| Formula | Symmetry | Case | Theory | Remark | Result | observed |
|---|---|---|---|---|---|---|
| KCu2SeS | I4mm | - | r2SCAN | - | minimum copper–sulfur bond distance d_min 2.33 Å; minimum copper–selenium bond distance d_min 2.46 Å; minimum potassium–sulfur bond distance d_min 3.31 Å | - |
| TaYN2 | #62 | - | r2SCAN | - | E_form -1.63 eV per atom | - |
| GaAlPAs | R3m | -1% uniaxial strain along [0001] | SCAN0 | - | volume 21.1 A^3/atom | - |
| niobium phosphide(0001) slab | #187 | terminated by half a plane of P over Nb | r2SCAN | - | displacement of surface phosphorus atoms away from the middle of the slab -0.14 Å | - |
| PuInCaBr6 | #163 | - | r2SCAN+rVV10 | - | convex hull distance ΔE_hull 37 meV per atom; cohesive energy (E_coh) 3.70 eV per atom; crystallographic density Dx 4.48 g cm⁻³; formation energy with SOC -1.739 eV per atom | - |
| PdMgAg2F6 | #12 | - | r2SCAN | - | mean Ag Bader volume 18.1 Å³; mean Mg Bader volume 4.4 Å³; mean Pd Bader volume 15.3 Å³; mean F Bader volume 12.6 Å³ | - |
| Ho5Bi3 | Pnma | - | r2SCAN+rVV10 | - | minimum holmium–bismuth bond distance d_min 3.03 Å | - |
| Pt2In3 | P-3m1 | neutral Pt vacancy, Pt-rich | r2SCAN | - | ΔEf 1.54 eV | - |
| Be3AuRh2 | #123 | - | r2SCAN | - | electronic density of states N(EF) with SO coupling 0.19 per eV per atom | - |
| K2PdVS4 | Fddd | - | HSE06 | - | theoretical smallest direct band-gap energy Eg,dir 1.03 eV | - |
| GdLa2O3 | - | (10-10) film, about 9 Å thick (on the ordered crystal's own axes) | PBEsol | - | net magnetization 1.19 Bohr magnetons per atom | - |
| PrCoSb3 | Pbcm | - | r2SCAN | - | volume 24.1 A^3/atom | - |
| GaTi4C3 MAX phase | - | - | r2SCAN | - | Ti phonon band center 301 cm-1; Ga phonon band center 130 cm-1; C phonon band center 599 cm-1 | - |
| SrBaS2 | #166 | - | r2SCAN+rVV10 | - | minimum strontium–sulfur bond distance d_min 3.04 Å; minimum barium–sulfur bond distance d_min 3.16 Å | - |
| beryllium metaphosphate | #14 | - | r2SCAN | - | C46 -1.6 GPa | - |
| cubic ZnS(100)/MgSe(100) heterostructure | - | - | r2SCAN+rVV10 with HSE06 band edges | - | barrier height for holes going from ZnS to MgSe -0.184 eV; barrier height for electrons going from MgSe to ZnS 0.683 eV | - |
| Ni4Y3B4C3 | #139 | V_Y⁰ defect, Wyckoff position 2a at (0, 0, 0), Y-rich limit | r2SCAN | - | unrelaxed E_form 4.80 eV; net magnetic moment change Δμ 0.0 μ_B | - |
| Pu3PaK4Te8 | #166 | - | r2SCAN+rVV10 | - | current spin polarization 100 % | - |
| Al5FeHf | #123 | -2.4% biaxial strain parallel to (110) | rMS-RPBEl | - | strain energy Es 14.22 meV per atom; average in-plane stress (tensile positive) -5.895 GPa | - |
| Rb5Fe3O6 | I-42d | - | r2SCAN+U and HSE06 | signs depend on the cell's orientation | piezoelectric coefficient e14 -0.01 C/m2; piezoelectric coefficient e36 0.10 C/m2 | - |
| MoTeSe | #160 | - | r2SCAN+rVV10 and r2SCAN | - | αe 0.061; polaron binding energy for electrons 1.7 meV; polaron mass for electrons 0.61 m0; valence-band Fröhlich constant 0.082; Eb (hole polaron) 2.3 meV; polaron-renormalized hole effective mass 1.1 m0 | - |
| KScCu2P2 | P-3m1 | - | r2SCAN | - | phosphorus electric field gradient (Vzz) -1.35 ×10²¹ V/m²; P quadrupolar asymmetry parameter ηQ 0.00 | - |
| hexagonal NbN(10-12)/AgCd2GaS4(100) contact | - | - | r2SCAN+rVV10 with HSE06 band edges | this method failed a lab check: a barrier's change between two metals on one substrate | n-type SBH 0.399 eV; p-type SBH 1.83 eV | - |
| UNa2SiO6 | #84 | - | r2SCAN | - | splitting of the top two valence bands 0.00 eV | - |
| MoBaPO6 | #163 | - | HSE06 | - | net magnetization 0.11 Bohr magnetons per atom | - |
| Sr2YScAg2Se6 | Cm | - | r2SCAN-L | doubtful: it includes the strain energy of another functional's geometry | E_form -1.59 eV per atom | - |
| L12 trititanium aluminide | - | - | r2SCAN | - | volume 16.6 A^3/atom | Ti3Al (P63/mmc): volume = 16.72 Å³/atom (300 K, diffraction) |
| BiInSb2Se6 | Cm | - | v2-sregTM | - | effective mass of electrons 0.24 m0 | - |
| Ga2MnSc3 | #65 | - | r2SCAN | - | Sc 3d orbital occupancy per atom 1.9; normalized first moment of the occupied Sc 3d projected density of states about EF -1.68 eV; Mn 3d orbital occupancy per atom 5.5; normalized first moment of the occupied Mn 3d projected density of states about EF -3.16 eV; Ga 4s orbital occupancy per atom 1.3; normalized first moment of the occupied Ga 4s projected density of states about EF -6.57 eV | - |
| Al2TeSe2 | #109 | - | r2SCAN+rVV10 with HSE06 band edges | - | p-type pinning energy E_pin(p) − E_VBM 0.03 eV; n-type doping limit below the CBM 0.56 eV | - |
| KLiGdF5 | P21/c | - | PBEsol, at the ground state's structure | - | Ce(III) 5d level depth below EC (est.) 0.80 eV | - |
| FeYAsO6 | #33 | - | r2SCAN+U+rVV10 | - | site magnetic moment (max.) 3.41 μ_B; magnetisation μ0M 0.00 T; energy advantage of parallel spin alignment over the best alternative arrangement -5 meV per magnetic atom | - |